{"compound": "YBi(PO4)2", "space_group": "I-4m2", "method": "r2SCAN shifted to the HSE06 gap", "n∞": 1.85, "optical dielectric constant": 3.43, "refractive index n (λ = 589 nm)": 1.88, "long-wavelength refractive-index anisotropy": 0.083, "589 nm birefringence": 0.085, "constringence": 46}
{"compound": "Ag2BaSiTe3Se", "space_group": "P1, No. 1", "method": "r2SCAN + SOC", "remark": "The undoped crystal's own electrons and holes change the coefficient by 10 μV/K or more up to 10¹⁹ per cm³ at 600 K and up to 10¹⁹ at 900 K, and the second set's often at heavier doping and lower temperature too. Those values hang on the gap, and on giving electrons and holes the same relaxation time. r2SCAN usually makes a gap too narrow. HSE06 gives these bands a gap of 0.55 eV", "intrinsic Seebeck coefficient along the least conductive principal axis at 300 K [μV K⁻¹]": -34, "intrinsic Seebeck coefficient along the least conductive principal axis at 600 K [μV K⁻¹]": -29, "intrinsic Seebeck coefficient along the least conductive principal axis at 900 K [μV K⁻¹]": -23}
{"compound": "Ca3WO6 (tricalcium tungstate)", "space_group": "R-3, No. 148", "system": "W vacancy, site at 0 0 0, multiplicity 3, Wyckoff letter a", "method": "r2SCAN with HSE06 band edges", "remark": "further charges may be stable", "(2+/3+) level relative to the valence band maximum [eV]": 0.79, "(2+/3+) level's depth below the conduction band minimum [eV]": 4.08, "(1+/2+) level relative to the valence band maximum [eV]": 1.64, "(1+/2+) level's depth below the conduction band minimum [eV]": 3.23, "(0/1+) level relative to the valence band maximum [eV]": 1.85, "(0/1+) level's depth below the conduction band minimum [eV]": 3.02}
{"compound": "Pt3Mg2Sc3", "space_group": "P6_3/mcm, No. 193", "method": "r²SCAN", "energy width ΔE of the hyperbolic window [eV]": 0.00, "absorptive part ε2 of the interband dielectric function averaged from 800 to 2500 nm": 45}
{"compound": "InZn2AgS4", "space_group": "I-42m, No. 121", "method": "r²SCAN", "frequency of the lowest Γ-point optical mode (negative values denote imaginary frequencies) [cm-1]": 55.61}
{"compound": "Cr23C6", "space_group": "Fm-3m, No. 225", "system": "Lu incorporated on the Cr sublattice (3-fold site), 1 out of 23", "method": "r²SCAN", "mean density of states in a window of roughly ±0.4 eV centred on EF [states/eV per atom]": 0.753}
{"compound": "GaMg2SbO6", "space_group": "R3, No. 146", "system": "at 300 kelvin", "method": "r²SCAN", "median heat-carrier MFP [nm]": 72, "v_median of heat-carrying phonons [km/s]": 4.2, "median lifetime of the phonons responsible for heat conduction [ps]": 14}
{"compound": "Ni4Fe3Zr2", "space_group": "C2/m, No. 12", "method": "r²SCAN", "C46 [GPa]": 6.9}
{"compound": "Ga2CuS4", "space_group": "I-4, No. 82", "method": "r²SCAN", "mean density of states in a window of roughly ±0.2 eV centred on EF [states/eV per atom]": 0.859}
{"compound": "SiC (carborundum)", "space_group": "R-3m, No. 166", "method": "GGA-PBEsol", "mean atomic volume [Å3/atom]": 11.0, "experiment": "SiC (R3m): volume = 10.33 Å³/atom (diffraction)"}
{"compound": "CaBaLi2P2", "space_group": "P-3m1, No. 164", "system": "at 300 kelvin", "method": "r²SCAN", "median heat-carrier MFP [nm]": 19, "v_median of heat-carrying phonons [km/s]": 2.7, "median lifetime of the phonons responsible for heat conduction [ps]": 7.8}
{"compound": "BaHgF4", "space_group": "C2/c", "method": "r2SCAN + SOC", "spin splitting of the valence band [meV]": 0.00, "valence-band spin-splitting strength αv [eV Å]": 0.00, "SOC-induced conduction-band spin splitting [meV]": 0.00, "linear spin-splitting coefficient of the conduction band [eV Å]": 0.00}
{"compound": "1L MoSi2N4 on a TaN(110) electrode", "method": "r2SCAN+rVV10", "Wad (unrelaxed) [J/m^2]": 1.083, "interlayer distance [Å]": 2.48, "contact work function [eV]": 4.217, "vacuum level shift on adding the 2D layer [eV]": -0.766}
{"compound": "SnGaSe2", "space_group": "I4/mcm, No. 140", "method": "r2SCAN+rVV10", "EF-referenced center of mass of the occupied Sn 5p partial DOS [eV]": -4.06, "number of electrons in occupied 4p states per Se atom": 4.4, "EF-referenced center of mass of the occupied Se 4p partial DOS [eV]": -4.66}
{"compound": "β-trisilicon tetranitride", "system": "Ce incorporated on the Si sublattice", "method": "r2SCAN with HSE06 band edges", "remark": "further charges may be stable", "E_ZPL (hole capture, initial charge -1) [eV]": 3.34, "dFC (hole capture, initial charge state -1) [eV]": 0.60, "avg. phonon energy (h⁺ capture at q = -1) [meV]": 101, "lower limit on the Huang–Rhys factor for hole capture by a center of charge -1": 6.0, "classical energy barrier for hole capture by multiphonon emission at charge -1 [eV]": 3.11, "peak emission energy Eem for hole capture at charge -1 (if radiative) [eV]": 2.74}
{"compound": "InGaZnO4 (indium gallium zinc oxide)", "space_group": "P2/m, No. 10", "system": "Mg incorporated on the Zn sublattice complexed with an In vacancy, long-range-ordered alloy", "method": "HSE", "remark": "Mg_Zn–v_In(-2) can rearrange into a lower defect; Mg_Zn–v_In can rearrange into a lower defect", "metastable (2-/1-) level relative to the valence band maximum [eV]": 1.24, "metastable (2-/1-) level's depth below the conduction band minimum [eV]": 1.74}